Simulation summary

We ran r²SCAN on Au2NdSi2 (#139) and found that its Im ε_inter at ħω = 0.5 eV is 5.4, its Im ε_inter at ħω = 0.75 eV is 21, its Im ε_inter at ħω = 1 eV is 27, its Im ε_inter at ħω = 1.25 eV is 26, its Im ε_inter at ħω = 1.5 eV is 20 and its Im ε_inter at ħω = 2 eV is 18.

We ran r²SCAN on La3Ga4Ge4 (Immm) and found that its DOS at the Fermi level is 0.44 per eV per atom.

We ran HSE on ScZn2LiSe4 (#121) and found that its lowest zone-center optical phonon frequency (negative if imaginary) is 71.64 1/cm.

When AlZn2AgBa2 (#72) is calculated with r²SCAN, the wavelength of the reflectance dip is 390 nm and the R_min at the reflectivity dip is 48 %.

We ran HSE06, as a correction to r2SCAN+rVV10 on the (011) surface of GaSbO4 (P21/c) and found that its surface ionization energy (HSE06) is 9.11 eV and its surface electron affinity (EA) from the HSE06 hybrid functional is 5.95 eV.

We ran r²SCAN on a dilute Rh solute in fct PtCo (remark: it replaces Co; with a chemical potential of -0.1 eV for the replaced atom) and found that its dissolution energy from the elemental solute is 0.08 eV.

When F on O's site in La3Ga5SnO14 (P321) (site 2d at 1/3 2/3 0.82, in the growth that favours it most) is calculated with r2SCAN with HSE06 band edges (remark: By its imaginary polar vibration the perfect crystal would distort at 0 K, and these numbers are for the undistorted form), the defect formation energy at mid-gap is -0.11 eV.

We ran r²SCAN on SnAgYCa (#216) and found that its lightness (L*) is 73, its CIELAB a* (+ red, − green) is 4, its color parameter b* is -8 and its CIE 1976 a,b chroma is 9.

We ran r2SCAN+rVV10 on amorphous germanium-tellurium-selenium (37 at.% Ge, 56 at.% Te and 7 at.% Se) (remark: a learned potential made the glass) and found that its phonon heat capacity Cv(500 K) in the harmonic approximation is 0.237 J g⁻¹ K⁻¹ and its phonon heat capacity Cv(600 K) in the harmonic approximation is 0.238 J g⁻¹ K⁻¹.

We ran r2SCAN+U on URb2Br4Cl2 (#12) and found that its Rb 4p orbital occupancy per atom is 6.0, its occupied Rb 4p band centre relative to the VBM is -10.14 eV, its U 6d orbital occupancy per atom is 2.2, its U 5f orbital occupancy per atom is 2.8, its occupied U 5f band centre relative to the VBM is -0.78 eV and its Br 4p orbital occupancy per atom is 5.4.

When ScCu4Ga2 (R-3m) is calculated with r²SCAN, the reflectance at a wavelength of 450 nm is 45 %, the reflectance at a wavelength of 550 nm is 58 %, the reflectance at a wavelength of 633 nm is 74 % and the reflectance at a wavelength of 650 nm is 76 %.

When SrAl4O7 (C2/c) is calculated with r²SCAN, the mean static relative permittivity εs is 7.1, the mean polar phonon frequency is 63 meV and the average phonon energy is 57 meV.

When pyrite-type MgSe2 is calculated with HSE, the high-frequency dielectric constant is 6.15, the index of refraction is 2.48, the optical birefringence is 0.000, the normal-incidence reflectance below the band gap is 0.181 and the αe is 10.2 Å³ per formula unit.

We ran r2SCAN+rVV10 on C5H9Cl5MoNO2 (P21) and found that its unsigned quadrupole coupling constant (QCC) of Mo is 9.17 MHz and its max. NQR freq. (Mo) is 2.74 MHz.

When BaNiSe2O8 (#148) is calculated with r2SCAN+U, the elastic stiffness constant C11 is 121 GPa, the elastic stiffness constant C12 is 35.8 GPa, the elastic stiffness constant C13 is 36.7 GPa, the elastic stiffness constant C33 is 62.5 GPa, the elastic stiffness constant C44 is 38.0 GPa and the elastic stiffness constant C14 is 14.5 GPa.

When AlRhTiMg (#216) is calculated with r2SCAN + SOC (remark: The undoped crystal's own electrons and holes change the coefficient by 10 μV/K or more up to 10¹⁸ per cm³ at 600 K and up to 10¹⁹ at 900 K, and the second set's often at heavier doping and lower temperature too. Those values hang on the gap, and on giving electrons and holes the same relaxation time. HSE06 gives these bands a gap of 1.11 eV), the intrinsic carrier concentration at 600 K is 1.9e+17 cm^-3 and the intrinsic carrier concentration at 900 K is 6e+18 cm^-3.

When IrRuV2 (#63) is calculated with r²SCAN, the average Bader charge of V is 1.16 e, the average Bader charge of Ru is -0.80 e and the average Bader charge of Ir is -1.52 e.

When RuNdAsO (#129) is calculated with PBEsol+DMFT, the maximum long-time d-shell magnetic moment in the paramagnetic phase is 0.096 μ_B, the largest unscreened (instantaneous) d-shell local moment is 1.473 μ_B and the quasiparticle mass enhancement is 1.151.

We ran r2SCAN+rVV10 on Y2PdTe (R-3m) and found that its Bader volume averaged over Y sites is 16.6 Å3, its Bader volume averaged over Pd sites is 33.7 Å3 and its Bader volume averaged over Te sites is 40.0 Å3.

We ran HSE on Ge on Si's site next to interstitial Ni in diamond cubic Si (Fd-3m) (remark: Ge_Si–Ni_i(+1) is lower with its parts further apart) and found that its magnetic moment (q = +1) is 1 μ_B.

We ran HSE on a complex of Al-site Ca and Al-site Zr (Ca(Al)–Zr(Al)) in w-aluminum nitride and found that its (1+/2+) level relative to the valence band maximum is 0.14 eV, its (1+/2+) level's depth below the conduction band minimum is 5.46 eV, its (0/1+) level relative to the valence band maximum is 0.63 eV, its (0/1+) level's depth below the conduction band minimum is 4.96 eV, its (1−/0) level relative to the valence band maximum is 5.09 eV and its (1−/0) level's depth below the conduction band minimum is 0.51 eV.

When TaOsTe4 (Pmn21) is calculated with r2SCAN+rVV10, the computed Eg is 0.00 eV.

We ran LDA on B1 rubidium chloride and found that its cell volume per atom is 32.4 Å³ per atom. Measurements on it find a volume of 35.63 Å³/atom (diffraction).

When Sn vacancy in Cu4SnP10 (R3m) is calculated with HSE (remark: further charges may be stable), the (1−/0) level relative to the valence band maximum is 0.02 eV, the (1−/0) level's depth below the conduction band minimum is 1.02 eV, the (2−/1−) level relative to the valence band maximum is 0.09 eV and the (2−/1−) level's depth below the conduction band minimum is 0.95 eV.

We ran HSE06 + SOC on holes in Hf2ZrSe6 (C2/m) and found that its Seebeck coefficient at 900 K and a carrier concentration of 1e+18 cm⁻³ is 252 uV/K, its Seebeck coefficient at 900 K and a carrier concentration of 1e+19 cm⁻³ is 387 uV/K, its Seebeck coefficient at 900 K and a carrier concentration of 1e+20 cm⁻³ is 216 uV/K and its Seebeck coefficient at 900 K and a carrier concentration of 1e+21 cm⁻³ is 80 uV/K.

When a (001) slab of orthorhombic yttrium barium copper oxide (Ba termination above O and, on the other side, Cu termination above 2 O) is calculated with r²SCAN, the average surface energy of the two slab faces is 0.77 J/m^2 and the average tensile surface stress (τ11 + τ22)/2 is 1.6 N/m.

When PuMnBa2S5 (#36) is calculated with r2SCAN+rVV10, the VB1–VB2 splitting in the spin channel of the VBM is 0.00 eV.

We ran r²SCAN on VNiPt4 (Cmmm) and found that its Ni spin moment magnitude (with SOC) is 0.66 μ_B and its net spin moment μS from a spin-orbit calculation is 0.93 μB per formula unit.

When Zr-site Al (Al(Zr)) in wadeite (ZrK2Si3O9) is calculated with r2SCAN with HSE06 band edges (remark: further charges may be stable), the no-phonon line energy for electron trapping by the defect in charge state 0 is 4.52 eV, the reorganisation energy λ for electron capture by a centre of charge 0 is 1.75 eV, the mean phonon energy ħω for electron capture at q = 0 is 81 meV, the lower limit on the Huang–Rhys factor for electron capture by a center of charge 0 is 21.7, the classical barrier for nonradiative electron capture in the 0 charge state is 1.10 eV and the emission maximum assuming radiative electron capture by a center of charge 0 is 2.77 eV.

When Ir2BaSb2 (#11) is calculated with r²SCAN, the Im ε_inter at ħω = 0.5 eV is 58, the Im ε_inter at ħω = 0.75 eV is 42, the Im ε_inter at ħω = 1 eV is 32, the Im ε_inter at ħω = 1.25 eV is 25, the Im ε_inter at ħω = 1.5 eV is 22 and the Im ε_inter at ħω = 2 eV is 13.

We ran r²SCAN on ZnBiBaF7 (#14) and found that its cell volume per atom is 14.8 Å³ per atom.

When MnCa3N3 (#63) is calculated with GW (G₀W₀@r2SCAN), the computed smallest valence-to-conduction band separation at the same k-point is 1.43 eV, the bandgap calculated with spin–orbit coupling (SOC) is 1.11 eV, the quasiparticle weight at the valence band maximum is 0.69 and the quasiparticle weight at the conduction band minimum is 0.72.